Computed values

compound, symmetry, case, experiment, theory, remark, result
MgAgAs-type PtLuSb, -, -, -, DFT (PBEsol), without LO-TO splitting, highest optical phonon frequency at Γ 149 cm⁻¹
cubic FeK2RbF6, "Fm-3m, no. 225", -, -, r2SCAN+U, -, ΔH_f -2.86 eV/atom
trigonal Bi2Pb2Se5, "P-3m1, no. 164", -, -, r2SCAN+rVV10, -, ΔH_f -0.54 eV/atom
trigonal Zr2BBr2, "P-3m1, no. 164", -, -, r2SCAN meta-GGA, -, hyperbolic bandwidth 0.81 eV; chroma in the L*a*b* color space 17; perceptual lightness L* 56; a* (redness/greenness) 15; CIE 1976 colour parameter b* 7; plasma energy (minimum over polarisation directions) 0.54 eV
monoclinic lithium azide, "C2/m, no. 12", -, density = 1.83 g/cm³ (298 K), r2SCAN meta-GGA, -, D_calc 1.90 g/cc; energy relative to competing phases 52 meV/atom; E_coh per atom 4.15 eV/atom
cubic PbHgCa2, "Fm-3m, no. 225", -, -, r2SCAN meta-GGA, -, atomic volume 28.5 Å3/atom
orthorhombic BiK2CsF6, "Cmmm, no. 65", -, -, HSE06 hybrid DFT, -, atomic volume 19.3 Å3/atom
monoclinic Ti2ZrN3, "C2/m, no. 12", "Hf-for-Zr substitution (HfZr), 1 out of 5", -, DFT (PBE), doubtful, substitution energy E_sub -0.19 eV
rhombohedral LiF3, "R-3c, no. 167", -, -, r2SCAN meta-GGA, the magnetic order is undecided, max. atomic moment 0.65 Bohr magnetons
rhombohedral Zn2AuK, "R-3m, no. 166", -, -, DFT-LDA, -, net magnetization 0.00 μB per atom
cubic WMnSr2O6, "Fm-3m, no. 225", -, "WMnSr2O6 (P21/c): ordered moment = 4.54 μB (for Mn, 2.4 K, neutron powder diffraction)", RPBE, -, maximum spin magnetic moment on a single atom 3.156 Bohr magnetons
tetragonal SnCdSrS4, "I-4, no. 82", -, SnCdSrS4 (orthorhombic): density = 4.128 g/cm³ (calculated from X-ray cell), r2SCAN meta-GGA, -, D_calc 4.02 g/cc; energy relative to competing phases 36 meV/atom; E_coh per atom 3.69 eV/atom
cubic vanadous chloride, "Fm-3m, no. 225", -, -, DFT (PBE), -, net magnetization 1.00 μB per atom
monoclinic Sn2InCl5, "P21/c, no. 14", -, -, "r2SCAN+rVV10 with independent particles and HSE06's gap, at 589 nm", -, Δn at 589 nm (for hν < direct E_g) 0.073; real part of the refractive index at 589 nm (provided the direct gap exceeds the photon energy) 2.36
rock-salt NaCl, "Fm-3m, no. 225", at p = 6 GPa, NaCl (Fm-3m) at ambient pressure: bulk modulus = 26.6 GPa (4.2 K), PET-OMAD-S (machine-learned potential), -, compression modulus 52 GPa
1T-hafnium(IV) selenide, -, "freestanding sheet, number of layers: 1", -, SevenNet-0+D3(BJ) (machine-learned potential), -, cleaving energy 0.46 J m-2
cubic GaCu2Pr, "Fm-3m, no. 225", -, -, r2SCAN meta-GGA, -, D_calc 7.83 g/cc; electronic density of states at the Fermi level N(E_F) 0.322 per eV per atom
monoclinic IrLa2Ge2, "C2/m, no. 12", -, -, r2SCAN meta-GGA, -, D_calc 8.53 g/cc; E_coh per atom 5.44 eV/atom; electronic density of states at the Fermi level N(E_F) 0.614 per eV per atom
tetragonal Cs2SCl5, "P4/mmm, no. 123", "gap: G0W0, wavelength: 589, thickness: 500", -, "r2SCAN+rVV10 with independent particles and G0W0's gap, at 589 nm", -, real part of the refractive index at 589 nm (provided the direct gap exceeds the photon energy) 2.28; Δn at 589 nm (for hν < direct E_g) 0.729
β-strontium dibromide, "Fm-3m, no. 225", -, "SrBr2 (P4/n): density = 4.22 g/cm³ (288 to 298 K), cohesive energy = 3.83 eV per atom (heats of formation)", r2SCAN meta-GGA, -, D_calc 4.05 g/cc; energy relative to competing phases 11 meV/atom; E_coh per atom 3.89 eV/atom
tetragonal divanadium hydride, "P42/nnm, no. 134", -, -, r2SCAN meta-GGA, -, D_calc 5.86 g/cc; energy relative to competing phases 34 meV/atom; E_coh per atom 4.05 eV/atom; electronic density of states at the Fermi level N(E_F) 0.76 per eV per atom
tetragonal BeCaSiO4, "I-4, no. 82", -, -, r2SCAN meta-GGA, -, ΔH_f -3.17 eV/atom
rhombohedral WVCS, "R3m, no. 160", -, -, DFT (PBEsol), -, lowest q = 0 optical phonon frequency ν_opt (minus sign if imaginary) 169.1 cm⁻¹
AuCu3-type Ga3Sc, -, -, -, LDA (VWN), doubtful, mean magnitude of the group velocity on the Fermi surface 6.248 10⁵ m/s
orthorhombic CoW2B2, "Immm, no. 71", -, -, r2SCAN meta-GGA, -, electronic DOS in a window of about ±0.2 eV centered on the Fermi energy 0.464 states/eV per atom; free-carrier plasma energy averaged over all directions 4.476 eV; direction-averaged ρλ 10.42 10⁻¹⁶ Ω m²
trigonal TiTeSe, "P3m1, no. 156", -, -, r2SCAN+D4, -, sliding barrier ΔE_slide 0.77 meV/Å²; barrier height for layer gliding (at the higher-barrier gap where there are two) 1.10 meV/Å²
orthorhombic V2Ti2HfN5, "Immm, no. 71", -, -, DFT (PBEsol), -, ΔH_f -1.63 eV/atom
WZrC2, -, "(11-20)-oriented slab, roughly 9 angstroms thick, using the ordered phase's crystallographic axes, outermost tungsten atoms replaced by molybdenum", -, DFT (PBE), -, electronic DOS in a window of about ±0.2 eV centered on the Fermi energy 0.584 states/eV per atom
orthorhombic FeMgCsS3, "Cmcm, no. 63", -, -, r2SCAN+rVV10, -, D_calc 3.47 g/cc; energy relative to competing phases 75 meV/atom; E_coh per atom 4.01 eV/atom
monoclinic rubidium germyl, "P21/m, no. 11", -, -, HSE06 hybrid DFT, -, theoretical direct band gap 3.30 eV
rhombohedral Y2CCl, "R-3m, no. 166", -, -, r2SCAN meta-GGA, -, ΔH_f -1.33 eV/atom
monoclinic Cu4K3S4, "C2/m, no. 12", -, -, r2SCAN+rVV10, -, plasma energy (minimum over polarisation directions) 0.15 eV; solar absorptance α_s (flat surface) 75 %; plasmonic figure of merit −ε′/ε″ at 633 nm 0.00; reflectivity at 633 nm 15 %